Computed values

With r2SCAN+D3, we obtain for ordered Zr0.5Ti0.5Se2 (#10) a density of 5.32 g/cm³ and an energy above competing phases of 20 meV/atom.
Calculations on ordered Ge0.25Si0.75 (#31) (ε_biax = +0.75% in the (001) plane) with PBEsol yield a hole mass (harmonic mean over directions) of 0.181 m_e, an energy relative to the unstrained cell of 1.110 meV/atom and a mean in-plane stress, positive in tension of 1.172 GPa.
With r2SCAN, we obtain for Mg2Ir (#139) a net magnetic moment of 0.0 μB/atom.
With HSE06@PBE, we obtain for ordered Ga0.5Al0.5N (#122) a calculated band gap of 4.2 eV.
With r2SCAN, we obtain for Sr6Si2NH (#148) a density of 3.66 g/cm³, an energy above competing phases of 10 meV/atom and a cohesive energy of 3.31 eV/atom.
Calculations on Li2NiF4 (#139) with r2SCAN yield a formation energy of -2.7 eV/atom.
Calculations on fluorite-type AuGa2 (under an applied pressure of 2.5 GPa) with r2SCAN yield a density of states within about 0.2 eV of the Fermi level of 0.279 states/eV per atom, a mean Fermi velocity of 11.69 10⁵ m/s, a Drude plasma energy (mean over directions) of 7.716 eV and a resistivity times mean free path, ρλ (mean over directions) of 11.08 10⁻¹⁶ Ω m².
Calculations on GdRuSi (#129) with r2SCAN yield a shear modulus of 60 GPa and a Young's modulus of 150 GPa.
With PET-OMAD-S (machine-learned potential), we obtain for Mg4Ag4Sb3As (P-43m) a transverse speed of sound in a polycrystal of 1.366 km/s and an elastic Debye temperature of 164.9 K.
With r2SCAN+rVV10, we obtain for RbMo2SbO8 (#15) a formation energy of -2.0 eV/atom.
With r2SCAN+rVV10, we obtain for HgAsO3 (#162) a density of 6.89 g/cm³, an energy above competing phases of -9 meV/atom and a cohesive energy of 3.53 eV/atom.
With PBEsol+D3, we obtain for ZnGeN2 (#166) (ε_biax = -3.6% in the (0001) plane) a volume of 9 Å³/atom. Measurements on unstrained ZnGeN2 (Pna21) find a volume of 11.40 Å³/atom (diffraction).
With r2SCAN, quasi-harmonic to first order, we obtain for CoNiBeSi (#131) a mean linear thermal expansion at 300 K by r2SCAN of 9.5 10⁻⁶/K, a mean linear thermal expansion from 300 to 1000 K by r2SCAN of 10.9 10⁻⁶/K, a mean Grüneisen parameter at 300 K by r2SCAN of 1.71 and a thermal pressure coefficient at 300 K by r2SCAN of 6.10 MPa/K.
Calculations on TaTi2C3 (P-3m1) with AM05 yield a formation energy of -0.8 eV/atom.
With r2SCAN, we obtain for Tm4Pt17Al3 (Cm) a formation energy of -1.1 eV/atom.
With r2SCAN+rVV10, we obtain for orthorhombic SiSe2 (#72) (ε_biax = +0.5% in the (100) plane) a hole mass (harmonic mean over directions) of 1.286 m_e.